Computed values

RbTlSn₂F₆ (P1) | DFT-HSE06 | calculated Eg^dir 4.49 eV
BNH2 (Cmc21) | r2SCAN+D4 | volume per atom 6.1 A^3/atom; vs experimental value: BNH2 (P43212): volume 10.14 Å³/atom (diffraction)
chromium ditelluride (CrTe₂) (Pa3̄) | DFT-r2SCAN (remark: the magnetic order is undecided) | magnetization M 0.00 Bohr magnetons per atom; vs experimental value: CrTe2 (P-3m1): saturation moment per atom 0.5667 μB
sodium tetrafluorobromate(III) (NaBrF₄) (I4/mcm) | r2SCAN+rVV10 | magnetization M 0.00 Bohr magnetons per atom
α-elemental boron, -0.8% biaxial strain in the (10-10) plane | PET-OMAD-S (machine-learned potential) | direction-averaged lattice contribution to the thermal conductivity at room temperature 120.6 W/(m·K) | 300 K lattice thermal conductivity (LTC) transverse to the c axis 101.5 W/(m·K) | lattice thermal conductivity κL along c at room temperature 158.7 W/(m·K) | lattice thermal conductivity (κxx + κyy + κzz)/3 at room temperature with one isotope per element 145.9 W/(m·K); vs experimental value: unstrained B (phase not stated): thermal conductivity 27 W/(m K) (300 K); unstrained B (β-B, R-3m): thermal conductivity 27 W/(m K)
CsCl-type ScRu | r2SCAN+rVV10 | largest plasma energy ħω_p along any direction 7.70 eV | range of the plasma energy ħω_p over all directions (highest minus lowest) 0.00 eV
HgGa₂Se₂ (P6̄m2) | r2SCAN+rVV10 with independent particles and HSE06's gap | independent-particle electronic dielectric constant 7.60 | polarization-dependent absorption edge shift 0.54 eV | theoretical maximum solar cell efficiency for a film 500 nm thick 16.5 % | α at λ = 589 nm 0.78 per μm
SrBi2O6 (P-31m) | DFT-r2SCAN | electron Fröhlich coupling constant α 1.71 | binding energy of the large electron polaron 88.6 meV | hole Fröhlich coupling constant α 5.52 | mode-averaged longitudinal polar-optical phonon energy 51 meV | high-frequency dielectric constant ε∞ used in the polaron model 4.05 | static dielectric constant used in the polaron calculation 10.8
rock-salt ZrC (Fm-3m), +1.12% shear strain between [110] and [001] | DFT-PBEsol | density of states within about 0.2 eV of the Fermi energy 0.153 states/eV per atom | Fermi velocity averaged over the Fermi surface 5.490 10⁵ m/s | direction-averaged Drude plasma frequency 3.197 eV | direction-averaged resistivity scaling figure of merit (ρ0λ) 30.54 10⁻¹⁶ Ω m² | energy difference ΔE with respect to the unstrained lattice 0.795 meV atom⁻¹ | tangential stress 1.764 GPa
As2Te3 (C2/m), neutral As-on-Te antisite (site 3 of 3), 30-atom cell, Te-rich | r2SCAN+D3(BJ)-ATM (remark: doubtful) | energy of formation 0.69 eV
calcium boride (CaB₆) (Pm3̄m) | DFT-PBEsol | calculated density 2.474 g cm⁻³ | nearest-neighbor distance averaged over all atoms 1.860 Å | cell length a 4.130 Å | mean distance between the calcium site and the 24 closest atoms 3.036 Å; vs experimental value: density 2460 kg/m³ (CaB6 type), a = 4.153 Å (CaB6 type)
IrSb₂ (P2₁/c) | DFT-r2SCAN | calculated density 10.78 g cm⁻³ | formation energy ΔEcp relative to the most competing phases -76 meV atom⁻¹ | cohesive energy 4.51 eV atom⁻¹; vs experimental value: density 10.98 g/cm³ (300 K)